DFT results

We ran SOGGA11 on tetragonal BaCuSn3 in #107 (remark: doubtful) and found that its mean density of states in a window of roughly ±0.4 eV centred on E_F is 0.268 states/eV per atom. We ran OFR2 on the neutral cobalt vacancy in hexagonal CoAl3 in #194 (32-atom cell) and found that its mean density of states in a window of roughly ±0.4 eV centred on E_F is 0.265 states/eV per atom. We ran DFT-PBEsol on Heusler NbCo2Al in Fm-3m and found that its mean density of states in a window of roughly ±0.4 eV centred on E_F is 0.513 states/eV per atom and its largest atomic spin magnetic moment is 1.014 Bohr magnetons. Experiment gives NbCo2Al (Fm-3m) an ordered moment of 0.67 μB (for Co). When neutral gold on the palladium site in rhombohedral Ca4Pd2Au in #166 (28-atom cell) is calculated with r²SCAN+SOC, the mean density of states in a window of roughly ±0.4 eV centred on E_F is 0.499 states/eV per atom. When tetragonal Mn3Ni in #115 is calculated with BEEF-vdW, the mean density of states in a window of roughly ±0.4 eV centred on E_F is 1.159 states/eV per atom and the largest atomic spin magnetic moment is 1.410 Bohr magnetons. When tetragonal Ag2ZnIn in #139 is calculated with DFT-HSE06, the mean density of states in a window of roughly ±0.4 eV centred on E_F is 0.243 states/eV per atom. We ran WC on cubic ZrIrCuAl in #216 and found that its mean density of states in a window of roughly ±0.4 eV centred on E_F is 0.611 states/eV per atom. We ran DFT-PBEsol on hexagonal Sr2Zn2HgAl in #187 and found that its mean density of states in a window of roughly ±0.4 eV centred on E_F is 0.624 states/eV per atom.